La3Rh7As4 [C2/m]
functional: r²SCAN
volume: 18.1 Å³/atom

Ta2Ir5RuGe4 [I4/mmm]
functional: r²SCAN
volume: 14.6 Å³/atom

Ru2CoPt4Cu [P4/mmm], -1.5% biaxial strain in the (001) plane
functional: rVV10
volume: 14.5 Å³/atom

indium monobismuthide [P4/nmm]
functional: GGA-PBEsol
volume: 29.3 Å³/atom
measured: volume = 29.88 Å³/atom (diffraction)

Cu2HgSnSeTe3 [Cm]
functional: r²SCAN
volume: 28.8 Å³/atom

HfTi2PdNi3As4 [Pm]
functional: MACE-MPA-0 (machine-learned potential)
volume: 15.9 Å³/atom

La6Bi2As3Te [C2/m]
functional: r2SCAN+rVV10
volume: 32.3 Å³/atom

AlZr3Si2Se3 [P21/m]
functional: r²SCAN
volume: 19.0 Å³/atom

Sr2CaMgZn2N4 [Amm2]
functional: r²SCAN
volume: 16.9 Å³/atom

AgCNSe [Pnnm], +1.2% (010) biaxial strain
functional: SevenNet-l3i5 (machine-learned potential)
volume: 24.5 Å³/atom

TaWTi2Si4 [Pmm2]
functional: SevenNet-l3i5 (machine-learned potential)
volume: 15.2 Å³/atom

Rh4Ni3 [Cm]
functional: r²SCAN
volume: 12.6 Å³/atom